Simulation summary

Formula & Space group & System & Theory & Remark & Result & expt. \\
\hline
NbCaO₄(100) surface & P2₁/c & - & r2SCAN & perhaps lowered by a distortion & γ_surf 1.1 J m⁻² & - \\
Ga₂PdSc₅ & I4/mcm & - & r2SCAN & - & ε2 at 3 eV excluding the intraband (Drude) term 8.0; ε2 at 5 eV excluding the intraband (Drude) term 6.3 & - \\
Mn2AlSi & I4/mmm & spins alternating (110) planes & PBEsol & - & magnetic moment 0.0 μB/atom & - \\
roaldite (Fe₄N) & - & - & AM05 & - & E_form 0.0 eV per atom & formation enthalpy -2.6 kcal/mol (298 K) \\
Cs2MnF4 & I4/mmm & - & r2SCAN+U & - & magnetic moment 0.0 μB/atom & - \\
InHf₂C MAX phase & - & Al in dilute solid solution & r2SCAN & it replaces In; with a chemical potential of -0.94 eV for the replaced atom & E_sol relative to the pure solute element -0.67 eV & - \\
AlZn₂CuSe₄ & I-42m & - & r2SCAN & - & modulus of elasticity in shear 31 GPa; Young modulus 80 GPa & - \\
SnSe₂O₆ & P2₁/c & - & SevenNet-l3i5 (machine-learned potential) & - & wavenumber of the lowest-lying optical phonon at the Brillouin zone centre (negative if imaginary) 25.85 cm^-1 & - \\
rock-salt NbN(100) on Cu₃Sn(001) & - & - & r2SCAN+rVV10 & - & work of separation per unit area 1.44 J m⁻²; minimum distance across the interface d_min 2.22 Å; ΔΦ (film relative to the substrate) -1.63 eV & - \\
AlFeW₉ & R3m & - & r2SCAN & - & volume 15 Å³/atom & - \\
NiInTeO6 & P42nm & - & HSE06 & - & computed direct gap Eg^dir 1.75 eV; computed band-gap energy (incl. SOC) 1.68 eV & - \\
PuAs & Pm-3m & - & r2SCAN & - & largest spin magnetic moment in an atom-centered sphere 5.04 μB & PuAs (Fm-3m): ordered moment 0.67 μB (for Pu) \\
quadruple perovskite Mn₇BiO₁₂ & Cm & - & r2SCAN+U & - & free-carrier plasma frequency 1.68 eV; rms band velocity at the Fermi level 2.97 ×10⁵ m/s; interconnect figure of merit ρλ 56.6 ×10⁻¹⁶ Ω m²; min. plasma freq. 1.43 eV; maximum Drude plasma frequency 1.86 eV; ρλ along the most favorable axis 46.6 ×10⁻¹⁶ Ω m² & - \\
Mo₃S₃Se₂Te & Cm & - & rev-vdW-DF2 & - & volume 20 Å³/atom & - \\
ZnCd₃S₂Te₂(11-20) surface & P3m1 & 4.3 Å slab & N12-SX & - & surface electron affinity χ 2.9 eV & - \\
PdNi₃ & P2/m & - & r2SCAN & - & largest atomic magnetic moment 0.89 μB; magnetic polarization J 0.66 T; Fermi-level spin polarization magnitude 72 %; magnetic energy difference ΔE = E_other − EFM (lowest-energy other order) 15 meV per magnetic atom & Ni0.75Pd0.25 (alloy, Fm-3m): saturation moment per atom 0.59 μB \\
Au₂Sc & I4/mmm & - & r2SCANh & - & volume 18 Å³/atom & - \\
ScSr₂SbO₆ & C2/m & - & LDA & doubtful: it includes the strain energy of another functional's geometry & E_form -3.1 eV per atom & - \\
Nb2NiCu & P4/mmm & - & r2SCAN & - & real part of the dielectric constant at a wavelength of 633 nm -10; ε2 at 633 nm 14 & - \\
HgMnTeO6 & P312 & - & HSE06 & - & computed Eg 2.8 eV & - \\
Ir₃Te₂Se₄ & C2/m & - & r2SCAN & - & computed band-gap energy (incl. SOC) 0.00 eV & - \\
MoV₃Se₈ & Pm & - & r2SCAN+rVV10 & - & magnetic moment 0.2 μB/atom & - \\
AgPtRh₂Ba₆ & R3 & - & r2SCAN & - & volume 39 Å³/atom & - \\
PtNi₂Cr & I-4m2 & - & r2SCAN & - & largest spin magnetic moment in an atom-centered sphere 2.66 μB & - \\